Simulation summary

Formula & Space group & Case & Theory & Remark & Calculated direct band gap [eV] & experiment \\
\hline
CdZnSSe & P3m1 & - & LDA & - & 1.099 & Cd0.5Zn0.5S0.5Se0.5 (wurtzite, P63mc): band gap 2.45 eV (film, 300 K, optical transmission) \\
antifluorite Rb$_2$Se & Fm$\bar{3}$m & - & HSE06 & - & 3.128 & - \\
HfTiO$_4$ & P2$_1$/c & - & GGA-PBE & - & 2.119 & - \\
CsCl & - & (001)-oriented slab, t ≈ 14 Å, outermost Cs atoms replaced with Rb & GGA-PBEsol & - & 4.669 & - \\
wurtzite ZnSe & - & - & LDA & - & 1.335 & band gap 2.8 eV (wurtzite, 300 K, direct) \\
AlH$_3$ & R$\bar{3}$c & under an applied pressure of 1.5 GPa & mBJ & - & 4.448 & AlH3 (R-3c) at ambient pressure: optical gap 3.72 eV (powder, UV-vis diffuse reflectance absorption edge) \\
BiSbSe3 & R3m & - & r²SCAN+D3(BJ) & doubtful: the gap is so narrow that the bands may be crossed or inverted & 0.136 & - \\
zinc-blende CuCl & F$\bar{4}$3m & - & PBEsol0 & - & 2.355 & band gap 3.4 eV \\
TiSiC$_2$ & R3m & - & SCAN & - & 1.662 & - \\
Sc3AlN4 & P3m1 & on the lattice of Ga3AlN4 & GW (G0W0 from PBE) & - & 4.255 & - \\
Al$_3$NP$_2$ & P3m1 & biaxially strained by -0.8% in the (11$\bar{2}$0) plane & GGA-PBEsol & doubtful: the gap is so narrow that the bands may be crossed or inverted & 0.024 & - \\
CsHgF₃ & Pm-3m & in the CsCdF₃ lattice & revPBE & - & 2.629 & - \\
anatase-type ZrO$_2$ & - & biaxially strained by -3% in the (110) plane & GW (G0W0 from PBE) & - & 5.680 & unstrained ZrO2 (monoclinic, P21/c): smallest direct gap 5.3 eV (electron energy loss spectroscopy) \\
TiPdGe & F$\bar{4}$3m & under an applied pressure of 5 GPa & GW (G0W0 from PBE) & - & 1.960 & - \\
Al$_2$PAs & P$\bar{4}$m2 & - & LDA & - & 1.348 & - \\
LiISe$_3$ & P6$_3$ & - & PBE+D3 & - & 1.445 & - \\
h-BN & P63/mmc & -1.2% biaxial strain in the (0001) plane & GGA-PBE & - & 3.689 & BN (hexagonal (h-BN), P63/mmc): smallest direct gap 6.45 eV (film, doped, 300 K, photocurrent excitation spectroscopy) \\
LaAgOTe & P3m1 & - & HSE06 & - & 0.410 & - \\
RbCaI$_3$ & Pnma & - & B3LYP & - & 4.937 & - \\
Li3PO4 & Pnma & -2% biaxial strain in the (001) plane & r²SCAN & - & 6.759 & unstrained Li3PO4 (γ, Pnma): band gap 8.0 eV (single crystal) \\
GaAl$_3$N$_4$ & P$\bar{4}$m2 & under uniaxial strain of +1% in the [001] direction & GGA-PBEsol & - & 3.265 & Al0.75Ga0.25N (alloy, wurtzite, P63mc): band gap 5.25 eV (film, 300 K, deep-UV photoluminescence) \\
CuScO$_2$ & R$\bar{3}$m & same cell size and shape as CuGaO$_2$ & HSE03 & - & 3.004 & unstrained CuScO2 (3-layer polytype, R-3m): optical gap 3.88 eV (powder, UV-vis absorption spectra) \\
AlPO$_4$ & I$\bar{4}$ & biaxially strained by -1.5% in the (001) plane & r²SCAN & - & 6.569 & - \\
antifluorite Li2Te & Fm-3m & +1.2% uniaxial strain along [111] & GW (G0W0 from PBE) & - & 4.554 & - \\